r²SCAN gives V2W (space group P-3m1) a V–W nearest-neighbor distance of 2.62 Å.
r²SCAN gives Ru2Pt2PdMn2Ni (space group C2/m) (remark: doubtful) an average volume per atom of 14 Å^3/atom.
r²SCAN predicts that Y2Pd4CuP3 (space group P-4m2) has a width of the photon-energy range with hyperbolic dispersion of 0.00 eV and a mean interband ε″ (800–2500 nm) of 31.
r²SCAN gives Li4AgAu3S4 (space group C2/m) a mean electronic dielectric constant ε∞ of 5.779 and an isotropically averaged refractive index n(λ → ∞) of 2.404.
r2SCAN+rVV10 predicts that Tl3NbSe2S2 (space group Fmm2) has an EFG tensor eigenvalue Vzz for Nb of -0.35 ×10²¹ V/m², an EFG asymmetry parameter η at the Nb site of 0.36, a size of the Nb NMR quadrupolar coupling CQ of 2.73 MHz, a highest nuclear quadrupole resonance frequency of niobium of 0.450 MHz, an EFG tensor eigenvalue Vzz for Se of -3.91 ×10²¹ V/m² and an EFG asymmetry parameter η at the Se site of 0.34.
GGA-PBEsol gives Cu2SnTe2S (space group Imm2) a density ρ of 5.90 g/cm^3 and a DOS(EF) of 0.19 per eV per atom.
HSE predicts that BiInO3 (space group Cm) has a ΔEf of -1.4 eV atom⁻¹.
HSE12 predicts that MoSi2-type Au2Al (space group I4/mmm) (-1% biaxial strain in the (001) plane) (remark: without LO-TO splitting) has a highest optical phonon frequency at Γ of 205 cm⁻¹.
r2SCAN+rVV10 predicts that Ca2NiCu (space group R3m) has a number of 3d electrons per nickel atom in filled states of 9.1, an EF-referenced center of mass of the occupied Ni 3d partial DOS of -1.48 eV, a number of 3d electrons per copper atom in filled states of 9.8 and an EF-referenced center of mass of the occupied Cu 3d partial DOS of -3.29 eV.
r2SCAN+rVV10 predicts that the (110) surface of HfTi4C5 (space group I4/mmm) (4.4 Å film) has a calculated band gap of 0.0 eV.
r2SCAN+rVV10 gives GaAlBi2 (space group R3m) a dω_max/dP of 7.5 cm-1/GPa, a mode Grüneisen parameter γ of the highest optical phonon of 1.18, a minimum mode Grüneisen parameter for frequencies at or above 50 cm-1 of 1.0 and an incompressibility of 46 GPa.
PET-OMAD-S (machine-learned potential) gives ZrAuSn (space group P63/mmc) a bulk modulus K of 119 GPa.
r²SCAN gives HfTcB2 (space group Pnma) a shear modulus of 140 GPa and an elastic modulus (E) of 356 GPa.
HSE gives PbCoCu2O4 (space group P4/mmm) an average volume per atom of 14 Å^3/atom.
r2SCAN+rVV10 gives a pyrite-type PdAs2(100)/tetragonal BaO2(001) junction (remark: this method failed a lab check: work of separation) a work per unit area to separate the interface into two free surfaces of 0.467 J m⁻².
phonons alone in PBEsol, with the spins held in order, at 300 K predicts that VFe (space group Fd-3m) has an intrinsic (phonon-limited) resistivity ρ at room temperature of 16.89 μΩ cm and an electron mean free path due to electron-phonon scattering at room temperature of 8.4 nm.
r²SCAN predicts that MgAl2TiO6 (space group R3) (remark: without LO-TO splitting) has a highest optical phonon frequency at Γ of 729 cm⁻¹.
r²SCAN gives Ti2MoAu (space group P4/mmm) a Fermi-level DOS including spin-orbit effects of 0.79 per eV per atom.
r²SCAN gives FeCoP (space group Pnma) a density ρ of 7.51 g/cm^3, an energy relative to competing phases of -30 meV atom⁻¹, a crystal binding energy relative to isolated atoms of 4.68 eV atom⁻¹ and a DOS(EF) of 0.25 per eV per atom.
r²SCAN gives SrCuScF6 (space group P4mm) a density ρ of 3.85 g/cm^3, an energy relative to competing phases of 93 meV atom⁻¹, a crystal binding energy relative to isolated atoms of 5.20 eV atom⁻¹ and a DOS(EF) of 0.08 per eV per atom.
r²SCAN gives ZrPdAu4 (space group C2/m) a C11 of 236 GPa, a C12 of 130 GPa, a C13 of 134 GPa, a C22 of 229 GPa, a C23 of 116 GPa and a C33 of 257 GPa.
r2SCAN with HSE06 band edges gives Al on Hf's site in tetragonal SrHfO3 (space group I4/mcm) (remark: further charges may be stable; The perfect crystal gains by a distortion that a defect or a carrier set off in another calculation, so it is probably unstable at 0 K, and these numbers are for the undistorted form) a ZPL (e⁻ capture at q = 0) of 4.58 eV, a reorganisation energy λ for electron capture by a centre of charge 0 of 1.21 eV, a mean phonon energy of the q → q − 1 electron-capture transition with q = 0 of 54 meV, a lower bound on the Huang–Rhys factor S for electron capture in charge state 0 of 22.4, a classical electron capture barrier ΔEb (initial charge 0) of 2.36 eV and a free-to-bound emission peak (radiative electron capture, initial q = 0) of 3.37 eV.
r2SCAN with HSE06 band edges predicts that Al-site Si in monoclinic SrAl2O4 (site 2a at 0.22 0.32 0.71, in the growth that favours it most) (remark: further charges may be stable) has a defect formation energy at mid-gap of -0.86 eV.
GGA-PBEsol predicts that BaPdO3 (space group P63mc) (remark: doubtful) has a hole effective mass (harmonic mean over directions) of 3.161 m_e.
r²SCAN gives LaIrAl (space group Pnma) a shear modulus of 25.6 GPa, an elastic modulus (E) of 70.8 GPa, a transverse contraction ratio of 0.38, a density ρ of 9.43 g/cm^3, an inverse volume compressibility of 99.7 GPa and a universal elastic anisotropy index of 1.1.
r²SCAN predicts that Ca9Pt2O9 (space group I4/mmm) has a shear modulus of 68 GPa and an elastic modulus (E) of 171 GPa.
r²SCAN predicts that orthorhombic CaZrO3 (space group Pnma) has an αa (300 K) of 2.9 ×10⁻⁶ K⁻¹, an αb (300 K) of 9.3 ×10⁻⁶ K⁻¹ and a coefficient of thermal expansion (CTE) in the c direction at room temperature of 12.9 ×10⁻⁶ K⁻¹. Experimentally, it has a linear thermal expansion coefficient of 10.5 10⁻⁶/K (mean) and a linear thermal expansion coefficient of 15.1 10⁻⁶/K (along c, 298 to 1675 K, high-temperature X-ray diffraction).
r2SCAN+D3(BJ) gives Si-site Ga (site 1 of 4) in TiSi2C3 (space group Cm) (1 in 16) a substitution energy of 2.4 eV.
r²SCAN gives h-ScRuSi a resistivity ρ at 300 K of 89 μΩ cm.
r2SCAN+rVV10 gives Rb2Se5 (space group P212121) an electron effective mass for density of states calculations of 1.8 m_e, a conduction band effective density of states Nc at room temperature of 6e+19 cm^-3, an energy separation between the two lowest conduction bands of 0.16 eV, a hole eff. mass of 3.6 m_e, a hole DOS mass mdh of 4.5 m_e and an effective valence band density of states (300 K) of 2.4e+20 cm^-3.
r2SCAN+rVV10 predicts that GdPdBi (space group F-43m) has a root-mean-square displacement of Gd along one axis at 0 K of 0.033 Å, a root-mean-square displacement of Pd along one axis at 0 K of 0.040 Å and a root-mean-square displacement of Bi along one axis at 0 K of 0.031 Å.
MS2 predicts that Ba2CuO3 (space group Immm) (+2.4% uniaxial strain along [010]) has a DOS within ~0.2 eV of EF of 0.114 states/eV per atom.